Computed values

[DFT-PBEsol] zinc-blende ZnS (F-43m), at 5 GPa: mean Grüneisen parameter at 300 K = 0.556, heat capacity at constant pressure at 300 K = 44.30 J/(mol K), entropy at 298.15 K = 57.08 J/(mol K); vs measured: ZnS (sphalerite, F-43m) at ambient pressure: heat capacity = 46.02 J/(mol K) (298 K), standard entropy = 57.7 J/(mol K) (298.15 K); ZnS (zincblende, F-43m) at ambient pressure: Grüneisen parameter = -0.14 (low-temperature limit, from thermal expansion)
[DFT-PBEsol] rock-salt PbSe (Fm-3m): mean linear thermal expansion coefficient at 300 K = 19.71 10⁻⁶/K, mean Grüneisen parameter at 300 K = 2.213, heat capacity at constant pressure at 300 K = 51.08 J/(mol K), entropy at 298.15 K = 101.58 J/(mol K); vs measured: linear thermal expansion coefficient = 19.4 10⁻⁶/K (298 K), Grüneisen parameter = 1.65 (NaCl type), heat capacity = 50.3 J/(mol K) (NaCl type, 300 K), standard entropy = 106.7 J/(mol K) (298.15 K, second-law value extrapolated from high temperature, electrochemical cell EMF)
[a learned potential, harmonic, on a structure that the potential relaxed and DFT didn't] CsAuO2 (Cmcm): ratio of the lowest phonon gap's upper edge to its lower (1 if there is no gap) by a learned potential = 1.63, zero-point energy by a learned potential = 50.7 meV per atom, vibrational entropy at 298 K by a learned potential = 127.2 J/(mol K)
[r²SCAN, harmonic] TlSb(BO3)2 (R-3): ratio of the lowest phonon gap's upper edge to its lower (1 if there is no gap) by r2SCAN = 1.17, zero-point energy by r2SCAN = 95.8 meV per atom, vibrational entropy at 298 K by r2SCAN = 187 J/(mol K)
[PET-OMAD-S (machine-learned potential)] CaGaSnH (P3m1): mean linear thermal expansion coefficient at 300 K = 16.13 10⁻⁶/K, mean Grüneisen parameter at 300 K = 1.176, heat capacity at constant pressure at 300 K = 83.00 J/(mol K), entropy at 298.15 K = 124.04 J/(mol K)
[PBEsol, harmonic, at constant volume] NdSbTe (P4/nmm): harmonic heat capacity at 298 K by PBEsol = 73.2 J/(mol K); vs measured: heat capacity = 74.01 J/(mol K) (tetragonal ZrSiS-type, single crystal, 295 K, relaxation calorimetry)
[PET-OMAD-S (machine-learned potential)] zinc-blende CdSe (F-43m): mean linear thermal expansion coefficient at 300 K = 3.169 10⁻⁶/K, mean Grüneisen parameter at 300 K = 0.343, heat capacity at constant pressure at 300 K = 48.20 J/(mol K), entropy at 298.15 K = 86.52 J/(mol K); vs measured: CdSe (P63mc): linear thermal expansion coefficient = 3.8 10⁻⁶/K (300 K); CdSe (hexagonal, P63mc): standard entropy = 83.3 J/(mol K) (298 K); CdSe (hexagonal, point group 6mm, P63mc): heat capacity = 49.4 J/(mol K) (single crystal, 298 K)
[a learned potential, harmonic, at constant volume, on a structure that the potential relaxed and DFT didn't] Re3SnAs6 (Fmm2), element: Sn: harmonic heat capacity at 298 K by a learned potential = 231 J/(mol K)
[DFT-PBEsol] ordered Hg0.5Cd0.5Se0.5Te0.5 (Pmm2): lowest optical phonon at the zone centre (negative if imaginary) = 24.51 cm⁻¹, mean Grüneisen parameter at 300 K = 0.435, heat capacity at constant pressure at 300 K = 48.70 J/(mol K), entropy at 298.15 K = 97.50 J/(mol K)
[PET-MAD, harmonic, at constant volume, on a structure that the potential relaxed and DFT didn't] W2BaP2 (Amm2): harmonic heat capacity at 298 K by a learned potential = 114.5 J/(mol K)
[DFT-PBEsol] HgZnSe2 (R3m): lowest optical phonon at the zone centre (negative if imaginary) = 29.75 cm⁻¹, mean linear thermal expansion coefficient at 300 K = 5.272 10⁻⁶/K, mean Grüneisen parameter at 300 K = 0.569, heat capacity at constant pressure at 300 K = 96.32 J/(mol K), entropy at 298.15 K = 172.68 J/(mol K)
[DFT-PBEsol] ordered Sn0.75Si0.25O2 (Immm): mean electronic relative permittivity = 4.364, mean linear thermal expansion coefficient at 300 K = 4.660 10⁻⁶/K, mean Grüneisen parameter at 300 K = 1.031, heat capacity at constant pressure at 300 K = 54.21 J/(mol K), entropy at 298.15 K = 49.11 J/(mol K), long-wavelength refractive index (mean over directions) = 2.089